[DFT-HSE06] (110)-oriented GaAl3N4 surface [Pmn2_1, no. 31], GaN-terminated, with AlN beneath, from the bulk band edges: valence band maximum below the vacuum level = 6.71 eV
[r²SCAN+rVV10] (0001)-oriented CsCu3O2 surface [P-3m1, no. 164]: valence band maximum below the vacuum level = 2.14 eV
[DFT-r2SCAN] (101)-oriented ZnAlCrS4 surface [Imma, no. 74], terminated by a half-occupied layer of Al, with Zn beneath, from the bulk band edges: valence band maximum below the vacuum level = 5.41 eV
[DFT-r2SCAN] (010)-oriented wurtz-stannite Cu2ZnSiS4 surface, Cu2S2-terminated, with SiS beneath, from the bulk band edges: valence band maximum below the vacuum level = 5.09 eV
[r²SCAN+U] (001)-oriented AgMnPO4 surface [P-1, no. 2], O-terminated, with P beneath, from the bulk band edges: valence band maximum below the vacuum level = 6.57 eV
[r²SCAN+rVV10] YBi3S6 [P21/m], (10-1) surface: valence band maximum below the vacuum level = 4.78 eV
[r²SCAN+U] (101)-oriented tetragonal MnV2O4 surface [I4_1/a, no. 88], terminated by a half-occupied layer of V, with Mn beneath, from the bulk band edges: valence band maximum below the vacuum level = 3.49 eV
[DFT-r2SCAN] Cu2InBSe4 [I-4], (101) surface, ending in Se over B, from the bulk band edges: valence band maximum below the vacuum level = 5.33 eV
[DFT-PBEsol] (110)-oriented ZrSnS4 surface [Imma, no. 74], 5.1 Å slab: valence band maximum below the vacuum level = 6.00 eV
[DFT-HSE06] (021)-oriented CoPdPt2O6 surface [Cmmm, no. 65], terminated by 2 O, with O beneath, from the bulk band edges: valence band maximum below the vacuum level = 6.76 eV
[r²SCAN+rVV10] (103)-oriented InSbSe3 surface [Pnma, no. 62], terminated by a half-occupied layer of Se, with Se, In, Sb, Se, Sb, InSe, a half-occupied layer of Se and Se beneath, from the bulk band edges: valence band maximum below the vacuum level = 5.94 eV
[DFT-r2SCAN] (102)-oriented Cd4SeS3 surface [I-42m, no. 121]: valence band maximum below the vacuum level = 6.14 eV
[DFT-r2SCAN] (10-2)-oriented CuAuSeS3 surface [P2_1/m, no. 11], terminated by a half-occupied layer of Se2S4, with S beneath, from the bulk band edges: valence band maximum below the vacuum level = 5.66 eV
[r²SCAN+U] (001)-oriented Co2FeO4 surface [Imma, no. 74], terminated by a half-occupied layer of Co, with Co2O4 beneath, from the bulk band edges: valence band maximum below the vacuum level = 5.14 eV
[DFT-r2SCAN] (0001)-oriented rhombohedral K2LiAlF6 surface, terminated by a half-occupied layer of Li, with K beneath, from the bulk band edges: valence band maximum below the vacuum level = 7.30 eV
[r²SCAN+rVV10] (110)-oriented Pd(SO4)2 surface [C2/m, no. 12], O-terminated, with O and S beneath, from the bulk band edges: valence band maximum below the vacuum level = 8.79 eV
[DFT-r2SCAN] K(HF)(H2PO4) [P2_1/c, no. 14], (010) surface: valence band maximum below the vacuum level = 7.80 eV
[DFT-HSE06] (110)-oriented LiCaMgSiN3 surface [C2/m, no. 12], N-terminated, with LiCa beneath, from the bulk band edges: valence band maximum below the vacuum level = 4.17 eV
[DFT-r2SCAN] (021)-oriented LiBe4BN4 surface [Pmmn, no. 59]: valence band maximum below the vacuum level = 4.17 eV
[DFT-r2SCAN] BaPdS2, (110) surface slab, ~11 Å thick: valence band maximum below the vacuum level = 3.34 eV
[r²SCAN+U] (11-20)-oriented LiNbO3-type NiTiO3 surface, O-terminated, with O and O beneath, from the bulk band edges: valence band maximum below the vacuum level = 7.20 eV
[r²SCAN+rVV10] (010)-oriented CuAlTeS surface [Cc, no. 9]: valence band maximum below the vacuum level = 5.40 eV
[DFT-r2SCAN] (110)-oriented anti-ReO3 Cu3N surface, terminated by 2 Cu, with CuN beneath, from the bulk band edges: valence band maximum below the vacuum level = 4.51 eV
[DFT-r2SCAN] (010)-oriented LaCuTeS surface [P2_1/c, no. 14], S-terminated, with Cu beneath, from the bulk band edges: valence band maximum below the vacuum level = 5.16 eV
[DFT-HSE06] RbSO2F [P21/m], (10-1) surface, ending in S over 2 O, from the bulk band edges: valence band maximum below the vacuum level = 7.41 eV
[DFT-HSE06] (11-1)-oriented Cu2Al2Te3S surface [C2, no. 5], Al-terminated, with Te beneath, from the bulk band edges: valence band maximum below the vacuum level = 5.54 eV
[r²SCAN+rVV10] (100)-oriented rock-salt MnTe surface, MnTe-terminated, with MnTe beneath, from the bulk band edges: valence band maximum below the vacuum level = 4.32 eV [lab value: MnTe (P63mc): surface ionisation energy = 5 eV (film, UPS work function plus XPS valence-band maximum)]
[DFT-r2SCAN] (100)-oriented Y3ScO6 surface [Cmc2_1, no. 36], Y-terminated, with 2 O beneath, from the bulk band edges: valence band maximum below the vacuum level = 3.94 eV
[DFT-r2SCAN] (001)-oriented Ge7Si25 surface [P1, no. 1], Ge3Si-terminated, with 4 Si beneath, from the bulk band edges: valence band maximum below the vacuum level = 4.88 eV
[DFT-r2SCAN] (110)-oriented BeHgS2 surface [I-42d, no. 122], 3.8 Å slab: valence band maximum below the vacuum level = 6.66 eV
[DFT-HSE06] (110)-oriented stannite-type Cu2CdGeTe4 surface, CdGeTe2-terminated, with Te beneath, from the bulk band edges: valence band maximum below the vacuum level = 5.44 eV
[r²SCAN+SOC] (100)-oriented CsHIF7 surface [P-1, no. 2], 10.2 Å slab: valence band maximum below the vacuum level = 7.75 eV